Simulation summary

Cu3Pd2NiP6 in R-3 by DFT-PBEsol -> density of states within about 0.4 eV of the Fermi level 0.401 states/eV per atom, shear modulus (Hill average) 31.04 GPa, Young's modulus (Hill average) 86.72 GPa, highest zone-centre vibration of the computed cell 340.6 cm⁻¹, energy of mixing from NiCuP2 and PdCuP2 in the P-3m1 structure 17.94 meV/atom, Poisson's ratio (Hill average) 0.397
Sn3InZn4Ba2 in P-4m2 by DFT-r2SCAN -> formation energy -0.5 eV/atom
fresnoite-type V3K2O8 by DFT-HSE06 -> calculated band gap 3.0 eV; vs experimental value: optical gap = 0.5 eV (in the basal plane, ab-plane reflectance with Kramers-Kronig analysis)
TiHfTe4 in P2/c by DFT (LDA) -> density of states within about 0.4 eV of the Fermi level 0.468 states/eV per atom